Calculated properties

## trigonal CsSc(SO4)2 in P-3m1
HSE results
calculated minimum direct band gap: 6.24 eV
D_calc: 2.92 g/cm^3
formation energy ΔEcp relative to the most competing phases: -34 meV atom⁻¹
measured: CsSc(SO4)2 (trigonal, anhydrous alum type, P321): density 3.065 g/cm³ (293 K, pycnometry)

## Cs2PdBr4Cl2 in I4/mmm
HSE results
calculated minimum direct band gap: 1.55 eV

## CsBiMo2O8 in P-3m1
HSE results
calculated minimum direct band gap: 4.76 eV

## Sr3Pr4O9 in R3
HSE results
remark: 4f levels left out
calculated minimum direct band gap: 4.74 eV

## cubic ZrAuIn in F-43m
HSE results
calculated minimum direct band gap: 0.88 eV

## antifluorite Rb2Te
r²SCAN results
calculated minimum direct band gap: 2.49 eV

## cubic Mg3MnSe4 in P-43m
r²SCAN+rVV10 results
calculated minimum direct band gap: 2.82 eV

## monoclinic Lu3GaZr2F20 in C2
HSE results
calculated minimum direct band gap: 8.25 eV

## monoclinic RhIrI4Cl2 in C2
HSE results
calculated minimum direct band gap: 2.18 eV

## monoclinic HfSeS2 in Pm
HSE06+D3 results
calculated minimum direct band gap: 1.56 eV
D_calc: 6.51 g/cm^3
formation energy ΔEcp relative to the most competing phases: 34 meV atom⁻¹

## orthorhombic CsLuInF7 in Amm2
HSE results
calculated minimum direct band gap: 6.97 eV
D_calc: 5.56 g/cm^3
formation energy ΔEcp relative to the most competing phases: -12 meV atom⁻¹

## rhombohedral Sn4GeTe4Se in R3m
HSE results
calculated minimum direct band gap: 0.45 eV

## orthorhombic SrP2O6 in Fdd2
HSE results
calculated minimum direct band gap: 7.43 eV
D_calc: 3.00 g/cm^3
formation energy ΔEcp relative to the most competing phases: 15 meV atom⁻¹
measured: SrP2O6 (amorphous): density 3.2 g/cm³ (metaphosphate glass)

## rhombohedral La3LuHf4O14 in R-3m
r²SCANh results
calculated minimum direct band gap: 5.25 eV
calculated fundamental gap including spin–orbit effects: 5.16 eV
D_calc: 8.38 g/cm^3
formation energy ΔEcp relative to the most competing phases: 25 meV atom⁻¹

## tetragonal Cs2In3 in I4/mmm
r²SCAN+rVV10 results
calculated minimum direct band gap: 0.07 eV

## triclinic AgMgF5 in P-1
HSE results
calculated minimum direct band gap: 3.26 eV

## Cs2CaS2 in R-3m
r²SCAN+rVV10 results
calculated minimum direct band gap: 1.68 eV

## monoclinic LiGdW2O8 in P2/c
r²SCAN+U results
calculated minimum direct band gap: 4.25 eV

## rhombohedral GaGeSiAs in R3m
HSE results
calculated minimum direct band gap: 1.47 eV

## orthorhombic Zn2SnON2 in Cmc2_1
HSE results
calculated minimum direct band gap: 1.57 eV

## trigonal Li2CdSe2 in P3m1
r²SCAN+rVV10 results
calculated minimum direct band gap: 1.69 eV

## Tl2AgI3 in R-3
HSEsol results
calculated minimum direct band gap: 3.16 eV
calculated fundamental gap including spin–orbit effects: 2.69 eV
D_calc: 7.34 g/cm^3
formation energy ΔEcp relative to the most competing phases: -4 meV atom⁻¹

## Mg2SeS in P-4m2
HSE results
calculated minimum direct band gap: 3.83 eV

## monoclinic In2Se3 in C2/m
HSE results
calculated minimum direct band gap: 1.48 eV
measured: In2Se3 (phase not stated): smallest direct gap 1.42 eV (direct)

## FeOCl-type ZrNCl
HSE06+D3 results
calculated minimum direct band gap: 2.94 eV
D_calc: 4.11 g/cm^3
formation energy ΔEcp relative to the most competing phases: 72 meV atom⁻¹
measured: ZrNCl (R-3m): smallest direct gap 3.4 eV (at an unstated temperature, by optical absorption)

## orthorhombic Rb2AlS2I in Ama2
HSEsol results
calculated minimum direct band gap: 4.28 eV
D_calc: 2.89 g/cm^3
formation energy ΔEcp relative to the most competing phases: 35 meV atom⁻¹

## trigonal Rb2ZrV2O8 in P-3
HSE results
calculated minimum direct band gap: 5.05 eV

## K2NbO3(OH) in Cm
HSE results
calculated minimum direct band gap: 4.15 eV

## cubic RbK3Cl4 in Im-3m
HSE results
calculated minimum direct band gap: 6.45 eV

## Cu(AsF6)F in Imma
HSE results
calculated minimum direct band gap: 5.00 eV

## tetragonal CuBe2AlTe4 in I-4
HSE06+D3 results
calculated minimum direct band gap: 2.30 eV
D_calc: 5.44 g/cm^3
formation energy ΔEcp relative to the most competing phases: 12 meV atom⁻¹

## orthorhombic InGa3AsP3 in Amm2
HSE results
calculated minimum direct band gap: 1.40 eV